Computed values

formula & symmetry & method & shear modulus G [GPa] & elastic modulus (E) [GPa] & Poisson ratio & D$_{calc}$ [g cm⁻³] & bulk modulus [GPa] & universal elastic anisotropy index & lab value \\
\hline
Zr$_{3}$Ti$_{2}$ & C2/c, monoclinic & r²SCAN & 38.1 & 101 & 0.33 & 5.83 & 100 & 0.10 & Ti0.4Zr0.6 (alloy, P63/mmc): shear modulus = 33.3 GPa (298 K, ultrasonic sound velocities), Young's modulus = 89.5 GPa (298 K, ultrasonic sound velocities), Poisson's ratio = 0.343 (298 K, ultrasonic sound velocities) \\
Sr$_{2}$PtGa$_{3}$ & P$\bar{6}$m2, hexagonal & r²SCAN & 27.0 & 69.7 & 0.29 & 6.40 & 52.0 & 0.33 & - \\